vacancy-ordered double perovskite Cs2SnBr6 (Fm-3m, no. 225) by PBEsol → lowest optical phonon at the zone centre (negative if imaginary) 30.23 cm⁻¹
LiIr (P-6m2, no. 187) by WC (remark: doubtful) → mean Fermi velocity 4.926 10⁵ m/s
ScAgSe2 (P-3m1, no. 164), under biaxial strain of +1.5% in the (0001) plane by AM05 → volume 21.3 Å³ per atom
zinc-blende CdSe by PBEsol → electron effective mass 0.05 electron masses; vs observed: CdSe (F-43m): electron mass = 0.119 m_e (film, doped, 10.5 nm, 4.2 K, cyclotron resonance)